Calculated properties

AgNaCdSiS4 (space group I-4) | Hartree-Fock | volume 25.5 Å3/atom
hexagonal Pt2B(0001)/cubic Li3Sb(111) interface | r2SCAN+rVV10 | smallest cross-interface atomic separation 2.37 Å | interface dipole 2.83 eV
ScZr3Sn2C2 (space group P3m1) | r²SCAN | temperature coefficient of resistance (TCR) at room temperature 0.39 % per K | 77 K resistivity 3.3 μΩ·cm | electrical resistivity ρ at room temperature of a 8 nm wire oriented along the most favourable of the three axes 27 μΩ·cm | current-weighted average electron MFP ⟨ℓ⟩ at room temperature 7.8 nm | Drude relaxation time at room temperature 12 fs | κ_e (Wiedemann–Franz, 300 K) 32 W/mK
Ho7Au2Te2 (space group C2/m) | r²SCAN | volume 27.2 Å3/atom; vs experiment: volume = 26.95 Å³/atom (273 K, diffraction)
C7H6N4Se (space group P-1) | rVV10 (remark: without LO-TO splitting) | highest-frequency Γ mode without LO–TO splitting 3064 cm^-1
Al2MoO6 (space group P4_2/mnm) | HSE06 | calculated smallest direct gap 2.21 eV | calculated band gap with SOC 2.21 eV
alpha-Li3N | r2SCAN shifted to the HSE06 gap | calculated onset energy in excess of the band gap E_g 0.25 eV | direct-transition absorption onset at α = 10 × 10⁴ cm⁻¹ 2.85 eV | absorption coefficient at 589 nm from direct transitions 0.00 per μm | ideal solar cell efficiency for a 0.5 μm thick absorber with direct absorption only 14.9 %
Be3Ga2Hf3O12 (space group Ia-3d) | r²SCAN | magnetization M 0.00 μB per atom
Cu2CdGeSe2S2 (101) surface (space group C2), outermost layer CuS, subsurface CdGeSe2 | r²SCAN | E_surf 0.47 J m⁻²
Li2SnSiS4 (space group Cm) | r²SCAN | calculated bandgap energy 2.44 eV
XeC2O4F2 (space group C2/m) | rVV10 | shear modulus (VRH average) 4.33 GPa | E_VRH 11.56 GPa | ν_H 0.333
Zn2PCl (space group I-42d) | r²SCAN | volume 21.9 Å3/atom
VSbF2 (space group C2/m) | r2SCAN+U+rVV10 | theoretical density 4.75 g/cm3
Co6Zn2CN (space group P4/mmm) | r²SCAN | stiffness coefficient c11 414 GPa | stiffness coefficient c12 126 GPa | stiffness coefficient c13 125 GPa | stiffness coefficient c33 408 GPa | stiffness coefficient c44 79.3 GPa | stiffness coefficient c66 83.6 GPa
HfMo3 (space group Immm) | r²SCAN | σ_abs/V for a small spherical nanoparticle in water at λ = 400–700 nm 10 μm²/μm³ | σ_abs/V for a small spherical nanoparticle in water at λ = 700–1350 nm 3.4 μm²/μm³
Sc3P2Se (space group P-3m1) | r²SCAN | volume 19.3 Å3/atom
BiFeIO6 (space group P-31c) | HSE06 | calculated smallest direct gap 1.40 eV | calculated band gap with SOC 1.02 eV
C16H14N2OS (space group P2_1) | r2SCAN+rVV10 | stiffness coefficient c46 1.0 GPa
P (space group R-3m), under 4 GPa | PET-OMat-S+D3(BJ) (machine-learned potential) | volume 18.3 Å3/atom; vs experiment: P (Cmce) at ambient pressure: volume = 19.03 Å³/atom (293 K, diffraction)
Rh2Pd2Pt3 (space group C2/m) | r²SCAN | bulk modulus B_0 223 GPa
K2Be(C2O4)2 (space group Pnma) | r2SCAN + SOC | r2SCAN-calculated gap including spin-orbit effects 3.95 eV
YZnSi (space group P-6m2) | r²SCAN | wavelength of the dip in R(λ) 420 nm | reflectivity at the dip 38 %
MgGa2Se2Te2 (space group C2), under biaxial strain of +2% in the (100) plane, other dimensions fixed | DD-RSH-CAM | calculated direct band gap 2.506 eV
In2Al4P3Sb3 (space group P3m1) | PBEsol | lowest optical-branch frequency at the BZ center (negative for an imaginary mode) 32.30 cm^-1